Calculated properties

PBEsol gives tetragonal Zn$_2$ScSn (P4/mmm, #123) a lowest ω$_{opt}$(Γ) (< 0 if imaginary) of 92.75 cm⁻¹, an ab-plane electron-phonon resistivity at 300 K of 10.23 μΩ-cm, a phonon resistivity ρ$_{ph}$ parallel to c at T = 300 K of 11.82 μΩ-cm, an electron-phonon coupling parameter of 0.259 and a conduction-electron mean free path at 300 K of 14.15 nm.
HSE06 predicts that monoclinic CuCr$_2$O$_7$·2H$_2$O (P2$_1$/c, #14) has a calculated energy band gap of 3.4 eV.
HSE06 gives triclinic BaB$_2$SiSe$_6$ (P1, #1) a lowest ω$_{opt}$(Γ) (< 0 if imaginary) of 59.13 cm⁻¹.
r²SCAN gives Nd4N2Se3 (C2/c) an elastic constant C$_{46}$ of -10.1 GPa.
PBEsol+DMFT gives orthorhombic MnCoAs$_3$ (Cmmm, #65) a calculated energy band gap of 0.0 eV.
r2SCAN with independent particles and G0W0's gap, at long wavelengths gives trigonal Mg$_2$ScAsSe$_2$ (P3m1, #156) a long-wavelength birefringence in the independent-particle approximation of 0.133 and an index of refraction n(λ → ∞) at the independent-particle level of 2.78.
r²SCAN gives the (10-10) surface of CaAg4ZnGa2 (R-3m) (6.4 Å film) (remark: doubtful: it includes the strain energy of another functional's geometry) a surface energy of 0.8 J m-2.
r²SCAN gives Cu3CrSe4 (I-42m) a ħω_p of 2.18 eV, a v$_F$,rms of 2.80 ×10⁵ m/s, a ρ$_0$ × λ of 31.2 ×10⁻¹⁶ Ω m², a min. plasma freq. of 1.66 eV, a maximum plasma energy ħω_p of 2.40 eV and a ρλ product along the best axis of 26.4 ×10⁻¹⁶ Ω m².
r²SCAN predicts that tetragonal Sc$_2$MgFe (P4/mmm, #123) has an optical dielectric constant (real part, 633 nm) of -0.62 and an ε$_2$ at 633 nm of 18.
In the lab, BaB6 (Pm-3m) shows a Debye temperature of 824 K. PBEsol gives cubic BaB$_6$ (Pm-3m, #221) a longitudinal acoustic velocity (polycrystalline average) of 8.660 km/s, an isotropic aggregate V$_S$ of 5.521 km/s and a θ$_D$ from the mean sound velocity of 814.6 K.
r²SCAN gives orthorhombic Mg$_2$Rh$_3$Si (Cmmm, #65) an enthalpy of formation of -0.8 eV per atom.
r2SCAN+rVV10 gives orthorhombic C$_7$H$_7$BrOS (P2$_1$2$_1$2$_1$, #19) a nearest-neighbour bond length d(C–H) of 1.08 Å, a nearest-neighbour spacing d(C–C) of 1.39 Å, a nearest-neighbour bond length d(O–S) of 1.50 Å and a nearest-neighbour bond length d(C–Br) of 1.90 Å.
r²SCAN gives orthorhombic SrZn$_3$ (Pnma, #62) an absorption cross section per particle volume (C$_{abs}$/V) for a small sphere immersed in water, 400 to 700 nm of 24 μm²/μm³ and an absorption cross section per particle volume (C$_{abs}$/V) for a small sphere immersed in water, 700 to 1350 nm of 3.9 μm²/μm³.
r²SCAN gives hexagonal Ca$_3$MnN$_3$ (P6$_3$/m, #176) a rigidity modulus of 49.9 GPa, a Young's modulus of 126 GPa, a Poisson ratio of 0.26, a calculated density of 3.25 g cm⁻³, a bulk modulus B of 87.4 GPa and an A^U of 0.21.
r²SCAN gives SrMg4Ag (Pmma) a mean atomic volume of 26 A^3/atom.
As measured, Ca4Sb2O (I4/mmm) has a volume of 25.53 Å³/atom (diffraction). PBEsol+D3(BJ) predicts that anti-Ruddlesden-Popper Ca$_4$Sb$_2$O (I4/mmm, #139) has a mean atomic volume of 24 A^3/atom.
HSE06+SOC gives electrons in TlSe-type TlInTe$_2$ a thermopower at 300 K for a doping level of 1e+18 cm⁻³ of -482 μV/K, a thermopower at 300 K for a doping level of 1e+19 cm⁻³ of -288 μV/K, a thermopower at 300 K for a doping level of 1e+20 cm⁻³ of -123 μV/K and a thermopower at 300 K for a doping level of 1e+21 cm⁻³ of -31 μV/K.
r2SCAN+rVV10 with HSE06 band edges gives R-3 ZnSnF$_6$(01-12) on top of R-3c Al$_2$O$_3$(11-23) a VBO (ZnSnF$_6$ relative to Al$_2$O$_3$) of -4.17 eV and a CBO (ZnSnF$_6$ relative to Al$_2$O$_3$) of -6.04 eV.
r²SCAN predicts that monoclinic Ca$_5$Cu$_2$ (C2/c, #15) has a N_3d(E$_F$) of Ca in states/(eV·Ca atom) of 0.65 and a N_3d(E$_F$) of Cu in states/(eV·Cu atom) of 0.045.
r2SCAN shifted to the HSE06 gap gives BaDy2O4 (Pnma) a long-wavelength refractive index of 1.95, an optical dielectric constant of 3.82, a real part of the complex refractive index at 589 nm of 1.99, a zero-frequency electronic birefringence Δn(0) of 0.025, a birefringence (λ = 589 nm) of 0.027 and an Abbe number (ν$_d$) of 43.
r2SCAN+rVV10 predicts that monoclinic LiTlSnTe$_2$ (C2/m, #12) has a Tl 6s electron count per atom (filled states) of 1.9, a normalized first moment of the occupied Tl 6s projected density of states about the VBM of -5.03 eV, a Tl 6p electron count per atom (filled states) of 1.2, a Sn 5s electron count per atom (filled states) of 1.7, a normalized first moment of the occupied Sn 5s projected density of states about the VBM of -6.26 eV and a Sn 5p electron count per atom (filled states) of 2.0.
r²SCAN predicts that CaZrPt (P4/nmm) has a CIELAB lightness L* of 76, an a* coordinate in CIELAB color space of -7, a colour coordinate b* of 26 and a C* of 27.
r²SCAN predicts that Cu3FeS4 (I-42m) has a ħω_p of 3.44 eV, a v$_F$,rms of 4.16 ×10⁵ m/s, a ρ$_0$ × λ of 19.7 ×10⁻¹⁶ Ω m², a min. plasma freq. of 3.38 eV, a maximum plasma energy ħω_p of 3.55 eV and a ρλ product along the best axis of 19.4 ×10⁻¹⁶ Ω m².
HSE06 predicts that monoclinic Na$_3$LiTh$_2$Te$_6$ (C2/m, #12) has a calculated energy band gap of 2.2 eV.
r2SCAN+rVV10 gives trigonal In$_2$S (P31m, #157) an electronic DOS at the Fermi energy of 0.11 per eV per atom.
HSE06 gives cubic TaRuRhGa (F-43m, #216) (remark: without LO-TO splitting) an ω$_{max}$(Γ) of 191 cm⁻¹.
r2SCAN with HSE06 band edges predicts that the AlN(0001)–MgGa$_2$ interface (remark: this method failed its lab check) has a Schottky barrier Φ$_n$ of 2.45 eV and a Schottky barrier Φ$_p$ of 3.16 eV.
HSE06 gives the (010) face of monoclinic (H$_3$O)Al(H$_5$O$_2$)F$_5$·2H$_2$O (Pc, #7) (terminated by AlF$_4$ over 6 H, from the bulk band edges) a surface ionization potential (IP) of 9.8 eV.
r²SCAN predicts that orthorhombic ordered GaP$_{0.5}$As$_{0.5}$ (Pmc2$_1$, #26) has a mean atomic volume of 21 A^3/atom.
r²SCAN predicts that tetragonal Y$_2$AgAu$_3$Zn$_4$ (P-4m2, #115) has an interband contribution to ε$_2$ at 0.5 eV of 116, an interband contribution to ε$_2$ at 0.75 eV of 56, an interband contribution to ε$_2$ at 1 eV of 33, an interband contribution to ε$_2$ at 1.25 eV of 21, an interband contribution to ε$_2$ at 1.5 eV of 21 and an interband contribution to ε$_2$ at 2 eV of 7.8.
r²SCAN predicts that a neutral missing O atom in triclinic Ca$_2$V$_2$O$_7$ (P-1, #2) (site 2i at 0.04 0.9 0.63, O-rich) has an energy of formation with atoms fixed at their unrelaxed positions of 4.73 eV and a change in total magnetic moment of 2 μ_B.
HSE06 predicts that MgScPdSn (F-43m) has a DOS near E$_F$ (about ±0.2 eV) of 0.365 states/eV per atom, an elastic constant C$_{11}$ of 93.41 GPa, an elastic constant C$_{12}$ of 80.85 GPa and an elastic constant C$_{44}$ of -24.78 GPa.